DFT results

Calculations on PbSSeSn (space group C2/m) with DFT-PBEsol yield a GH of 31.98 GPa, a Hill-averaged Young's modulus of 80.82 GPa, a νH of 0.264, a polycrystalline longitudinal elastic wave velocity vl of 3.773 km s⁻¹, a shear sound speed (polycrystalline) of 2.138 km s⁻¹ and a Debye temperature from elastic wave velocities of 239.2 K. Calculations on Ag3F12Sb (space group P-1) with DFT (r2SCAN) (remark: without LO-TO splitting) yield a highest optical phonon frequency at Γ of 672 cm⁻¹. Calculations on Ga4K2O7 (space group P-31m) with r2SCAN+rVV10 yield a ΔEf of -2.1 eV/atom. With HSE06+D3, we obtain for HKTe (space group Pbca) a computed band gap Eg of 3.3 eV. With DFT (r2SCAN), we obtain for Ge2LaPd5 (space group Immm) a mean Bader charge on lanthanum atoms of 1.63 e, a mean Bader charge on palladium atoms of -0.40 e and a mean Bader charge on germanium atoms of 0.20 e. With LC-ωPBE, we obtain for spinel CdFe2O4 (space group Fd-3m) (at the r2SCAN+U geometry) a computed smallest direct band-gap energy Eg,dir of 8.81 eV. Measurements on CdFe2O4 (alloy, Fd-3m) find a smallest direct gap of 2.1 eV (film, 130 nm, optical absorption). Calculations on AlCoPtTi (space group F-43m) with DFT (r2SCAN) yield a plasma energy of 1.71 eV, an RMS Fermi velocity of 2.90 ×10⁵ m/s, a product of electrical resistivity ρ and carrier mean free path λ of 49.9 ×10⁻¹⁶ Ω m² and a charge-current spin polarization Pj of 100 %. With hybrid DFT (HSE06), we obtain for PdRh4Ru (space group P4/mmm) a computed band gap Eg of 0.0 eV. With r2SCAN+rVV10, we obtain for CaInSn2Te4 (space group P2/m) an incompressibility of 45 GPa. Calculations on Cu4EuGa (space group Cmmm) with DFT (r2SCAN) yield a shortest Cu–Cu distance of 2.52 Å, a Cu–Ga nearest-neighbor distance of 2.53 Å and a Eu–Cu nearest-neighbor distance of 2.95 Å. With DFT (r2SCAN), we obtain for RuSc2 (space group I4/mmm) a resistivity × MFP, worst axis of 243 ×10⁻¹⁶ Ω m². Calculations on Ag2SrZn3 (space group P6/mmm) with DFT (r2SCAN) yield an elastic stiffness C11 of 97.9 GPa, an elastic stiffness C12 of 44.7 GPa, an elastic stiffness C13 of 51.0 GPa, an elastic stiffness C33 of 129 GPa and an elastic stiffness C44 of 26.7 GPa. With r2SCAN+rVV10, we obtain for amorphous 77Ta2O5·23Al2O3 (remark: a learned potential made the glass) a harmonic cV at 500 K of 0.390 kJ/(kg K) and a harmonic cV at 600 K of 0.406 kJ/(kg K). With r2SCAN+rVV10, we obtain for Cs2NaO4V (space group P21/m) a magnetic moment of 0.0 μB/atom. With DFT (r2SCAN), we obtain for OP2S3Sc6 (space group C2/m) an interband contribution to ε2 at 0.5 eV of 76, an interband contribution to ε2 at 0.75 eV of 25, an interband contribution to ε2 at 1 eV of 15, an interband contribution to ε2 at 1.25 eV of 9.6, an interband contribution to ε2 at 1.5 eV of 6.0 and an interband contribution to ε2 at 2 eV of 3.4. With DFT (r2SCAN), we obtain for Ni2SnY2 (space group Cmmm) a DOS(EF) (with SOC) of 0.61 per eV per atom. Calculations on CsCu3Se4Ti (space group P2) with DFT (r2SCAN) yield a computed smallest direct band-gap energy Eg,dir of 1.55 eV. With r2SCAN+rVV10, we obtain for CsS5SiTa (space group P-1) a mean Bader charge on cesium atoms of 0.84 e, a mean Bader charge on tantalum atoms of 2.22 e, a mean Bader charge on silicon atoms of 2.68 e and a mean Bader charge on sulfur atoms of -1.15 e. Calculations on CHfKO7P (space group P21) with DFT (r2SCAN) yield an E_coh with spin-orbit coupling of 5.98 eV/atom. Calculations on Sc3CuZn (space group Cmcm) with DFT (r2SCAN) yield a N_3d(EF) of Sc in states/(eV·Sc atom) of 0.77, a N_3d(EF) of Cu in states/(eV·Cu atom) of 0.11 and a N_3d(EF) of Zn in states/(eV·Zn atom) of 0.011. Calculations on FeCoRh2 (space group I-4m2) with DFT (r2SCAN) yield a resistivity × MFP, worst axis of 11.0 ×10⁻¹⁶ Ω m² and a charge-current spin polarization Pj of -3 %. Calculations on CuMnCr2O6 (space group P1) with r2SCAN+U yield an average volume of copper atoms by Bader partitioning of 8.8 Å³, an average volume of manganese atoms by Bader partitioning of 6.8 Å³, an average volume of chromium atoms by Bader partitioning of 7.6 Å³ and an average volume of oxygen atoms by Bader partitioning of 11.0 Å³. Calculations on AgCuScY (space group P4mm) with DFT (r2SCAN) yield an interband contribution to ε2 at 0.5 eV of 95, an interband contribution to ε2 at 0.75 eV of 60, an interband contribution to ε2 at 1 eV of 23, an interband contribution to ε2 at 1.25 eV of 11, an interband contribution to ε2 at 1.5 eV of 8.4 and an interband contribution to ε2 at 2 eV of 8.5. With GW (G0W0@PBEsol), we obtain for Al3GaSb4 (space group P-43m) a computed band gap Eg of 1.0 eV. With DFT (r2SCAN), we obtain for La2Pd5Ga4 (space group Fmmm) an interband contribution to ε2 at 3 eV of 9.3 and an interband contribution to ε2 at 5 eV of 7.2. Calculations on Cs2RbBiF6 (space group Fm-3m) with DFT (r2SCAN) yield a Pugh's ratio B/G of 4.25, a longitudinal wave velocity of 2.82 km s⁻¹, a transverse sound velocity of 1.19 km s⁻¹, an average sound speed v_avg of 1.35 km s⁻¹, a TD of 140 K and a κ_min of 0.35 W/m-K. With DFT (r2SCAN), we obtain for YInTeO6 (space group P-31c) a Te–O nearest-neighbor distance of 1.93 Å, an In–O nearest-neighbor distance of 2.16 Å and an Y–O nearest-neighbor distance of 2.30 Å. Calculations on hcp Zr with HISS yield a computed band gap Eg of 0.0 eV. In the lab, it shows a band gap of 0 eV (a metal, no gap). Calculations on RbAgCuBr6 (space group Cm) with r2SCAN+rVV10 yield an energy above hull (E_hull) of 43 meV atom⁻¹, an E_coh per atom of 2.57 eV/atom and a mass density of 4.65 g cm⁻³. With PET-OMat-S (machine-learned potential), we obtain for In2MgS3 (space group P-3m1) a GH of 27.06 GPa, a Hill-averaged Young's modulus of 70.49 GPa, a C11 of 97.53 GPa, a C12 of 39.40 GPa, a C13 of 41.04 GPa and a C33 of 97.01 GPa. Calculations on Ag2W3(001) (space group C2/m) (d_slab = 7.9 Å) with DFT (r2SCAN) yield a density of states N(E) averaged over approximately EF ± 0.2 eV of 0.856 states/eV per atom. Calculations on electrons in CaHf(PO4)2 (space group C2/m) with HSE06 with spin–orbit coupling yield an absolute Seebeck coefficient S(T = 300 K) at doping level N = 1e+18 cm⁻³ of -542 uV/K, an absolute Seebeck coefficient S(T = 300 K) at doping level N = 1e+19 cm⁻³ of -345 uV/K, an absolute Seebeck coefficient S(T = 300 K) at doping level N = 1e+20 cm⁻³ of -163 uV/K and an absolute Seebeck coefficient S(T = 300 K) at doping level N = 1e+21 cm⁻³ of -60 uV/K.